First-principles data

1. scheelite-type LuVO4 (I41/a), Au substituting for V, 1 in 4: HSE06 calculated width of the largest electronic gap close to EF 2.648 eV, calculated energy of the lowest unoccupied state relative to the highest occupied state 2.648 eV; vs experiment: undoped LuVO4 (I41/amd): band gap 3.79 eV (normal-incidence reflectance maximum)
2. monoclinic NaAlSe2 (C2/m, #12), (001) surface plane, film 16.9 angstroms in thickness: optB88-vdW surface EA 3.86 eV
3. monoclinic CsTlF2 (C2/m, #12): r2SCAN 2p-projected electron count per F site in the occupied bands 5.7, occupied F 2p band centre relative to the VBM -2.19 eV
4. rhombohedral La2Cu5Al12 (R-3m, #166): r2SCAN real part of the dielectric function at 633 nm -17, imaginary part of the dielectric constant at a wavelength of 633 nm 29
5. CsEuTaS4 (P21/m): r2SCAN+rVV10 magnetic moment 1.00 μB/atom
6. orthorhombic SrY2O4 (Cmcm, #63): r2SCAN modulus of rigidity (G) 63.2 GPa, E-modulus 163 GPa, negative ratio of transverse to axial strain 0.29, D_calc 5.26 g/cm³, bulk modulus B 128 GPa, universal anisotropy factor AU 0.77; vs experiment: SrY2O4 (CaFe2O4 type, orthorhombic, Pnma): Young's modulus 162 GPa (ceramic, 298 K, about 99% dense, ultrasonic pulse-echo); SrY2O4 (Pnma): shear modulus 64 GPa (polycrystal, 99% dense, ultrasonic pulse-echo), density 5.28 g/cm³ (polycrystal, 298 K, 98.8% dense, geometric measurement)
7. hexagonal PuB2 (P6/mmm, #191): r2SCAN Pu 6d PDOS at EF (states/eV/Pu atom) 0.29, Pu 5f PDOS at EF (states/eV/Pu atom) 1.45, B 2p PDOS at EF (states/eV/B atom) 0.23
8. orthorhombic Pd5CuGa6 (Cmmm, #65): r2SCAN average net Bader charge per Pd atom -0.57 e, average net Bader charge per Cu atom -0.09 e, average net Bader charge per Ga atom 0.49 e
9. Mg3Ir2ZnSi2 (P3m1): r2SCAN bulk modulus B0 127 GPa
10. tetragonal Ag2BeSnS4 (I-42m, #121): r2SCAN (remark: signs depend on the cell's orientation) piezoelectric stress coefficient e14 0.20 C/m2, piezoelectric stress coefficient e36 0.14 C/m2
11. NaHF2 (Pnnm): r2SCAN (remark: without LO-TO splitting) highest phonon wavenumber at q = 0 (without LO–TO splitting) 1511 1/cm; vs experiment: NaHF2 (R-3m): highest zone-centre phonon 1500 cm⁻¹ (A2u, HF2 asymmetric stretch, broad band, vibrational and neutron spectroscopy)
12. PrTaO4 (P21/c), at 300 K: r2SCAN κ_lat (a axis) 1.8 W/mK, lattice contribution to the b-axis thermal conductivity 2.9 W/mK, lattice thermal conductivity along the c axis 4.2 W/mK
13. hexagonal LiBaSb (P6_3/mmc, #194): r2SCAN+rVV10 B/G ratio 1.28, speed of longitudinal sound waves 3.84 km/s, transverse speed of sound 2.37 km/s, average elastic wave velocity vm 2.62 km/s, T_Debye 246 K, κ_min 0.48 W/mK
14. rhombohedral Zn2Ga2O5 (R3m, #160): r2SCAN rms vibrational amplitude of zinc in the c direction at 298 K 0.074 angstrom, root mean square atomic displacement (Zn, ⊥ c, 298 K) 0.082 angstrom, rms vibrational amplitude of gallium in the c direction at 298 K 0.077 angstrom, root mean square atomic displacement (Ga, ⊥ c, 298 K) 0.068 angstrom, rms vibrational amplitude of oxygen in the c direction at 298 K 0.075 angstrom, root mean square atomic displacement (O, ⊥ c, 298 K) 0.079 angstrom
15. trigonal RhPtCu (P3m1, #156): r2SCAN absolute local spin moment on Rh including SOC 0.32 Bohr magnetons, total ms (with SOC) 0.37 μB per formula unit
16. tetragonal Li2CN2 (I4/mmm, #139), copper-on-lithium substitution: r2SCAN with HSE06 band edges no. of unpaired e⁻ (charge +1) 1, no. of unpaired e⁻ (charge 0) 0.00